With r2SCAN, we obtain for tetragonal Fe$_2$InSi [No. 123] (remark: doubtful: it relaxed to a cell whose proportions differ from the given one's by over 8%) a heat of formation of 0.12 eV/atom. With r2SCAN+rVV10, we obtain for monoclinic Tl$_3$MnPu$_2$Se$_6$ [No. 12] a heat of formation of -1.14 eV/atom. With r2SCAN+U, we obtain for V2O3F [Cmcm] a heat of formation of -2.67 eV/atom. Calculations on orthorhombic Co$_2$Cu$_3$AgAl$_4$ [No. 38] with r2SCAN yield a heat of formation of 0.09 eV/atom. Calculations on ZrSeTe [P1] with HSE06+D3(BJ) (remark: doubtful: it includes the strain energy of another functional's geometry) yield a heat of formation of -1.27 eV/atom. Calculations on tetragonal Ta$_9$VO$_{25}$ [No. 82] with r2SCAN yield a heat of formation of -3.05 eV/atom. With r2SCAN+rVV10, we obtain for rhombohedral Ta$_3$NbTe$_8$ [No. 166] a heat of formation of -0.42 eV/atom. Calculations on C8H9BO5 [P-1] with r2SCAN+rVV10 yield a heat of formation of -0.59 eV/atom. Calculations on NbVP [Pnma] with r2SCAN yield a heat of formation of -0.99 eV/atom. Calculations on Au8In3Ge2 [C2/m] with r2SCAN yield a heat of formation of -0.04 eV/atom. Calculations on orthorhombic SrScCuSeTe$_2$ [No. 63] with HSE06 yield a heat of formation of -1.44 eV/atom. Calculations on trigonal SnCdS$_2$ [No. 164] with r2SCAN yield a heat of formation of -0.49 eV/atom. With r2SCAN, we obtain for Tl2CaP2O6 [R-3m] a heat of formation of -2.25 eV/atom. Calculations on rhombohedral Pb$_8$Si$_7$C [No. 160] with PBEsol yield a heat of formation of 0.62 eV/atom. Calculations on cubic Ca$_2$Pt [No. 225] with r2SCAN yield a heat of formation of -0.80 eV/atom. With r2SCAN, we obtain for Y4Mg3In14Sn3N24 [Cm] a heat of formation of -0.46 eV/atom. With r2SCAN+rVV10, we obtain for NiBTe3 [Pnnm] a heat of formation of 0.07 eV/atom. With r2SCAN, we obtain for rhombohedral MgIr$_2$In$_4$ [No. 166] a heat of formation of -0.25 eV/atom. Calculations on AgCrPuO6 [P-31c] with r2SCAN+U yield a heat of formation of -1.78 eV/atom. With SCAN, we obtain for tetragonal Pd$_3$Mg [No. 139] (remark: doubtful: it includes the strain energy of another functional's geometry) a heat of formation of -0.48 eV/atom. With r2SCAN, we obtain for orthorhombic Li$_2$BC$_9$ [No. 38] a heat of formation of -0.12 eV/atom. With HSE06, we obtain for tetragonal NbGeO$_4$ [No. 82] a heat of formation of -1.87 eV/atom. With LDA, we obtain for IrTe2 [P2/m] a heat of formation of -0.29 eV/atom. Calculations on Cs2SO4 [Pnma] with LDA yield a heat of formation of -2.20 eV/atom. Experiment gives it a formation enthalpy of -1442.6 kJ/mol (II, 298.15 K, solution calorimetry). With r2SCAN, we obtain for tetragonal FeCo$_4$Ni$_8$ [No. 87] a heat of formation of -0.03 eV/atom. With rev-vdW-DF2, we obtain for Cu3AsSe4 [I-42m] (remark: doubtful: it includes the strain energy of another functional's geometry) a heat of formation of -0.12 eV/atom. Experiment gives Cu3AsSe4 (I-42m) a formation enthalpy of -0.19 eV per atom (at 298 K, by electromotive force measurements). Calculations on TlBS2 [R-3c] with r2SCAN+rVV10 yield a heat of formation of -0.53 eV/atom. Calculations on Li4Y3PaSe8 [R-3m] with r2SCAN yield a heat of formation of -1.83 eV/atom. Calculations on half-Heusler ScPdBi [F-43m] with r2SCAN yield a heat of formation of -0.91 eV/atom. With r2SCAN, we obtain for monoclinic Sr$_5$Ge$_4$ [No. 12] a heat of formation of -0.66 eV/atom. With r2SCAN+rVV10, we obtain for orthorhombic TlAg$_2$AsSe$_4$ [No. 23] a heat of formation of -0.17 eV/atom. Calculations on cubic SrCaAgBi [No. 216] with r2SCAN+rVV10 yield a heat of formation of -0.69 eV/atom.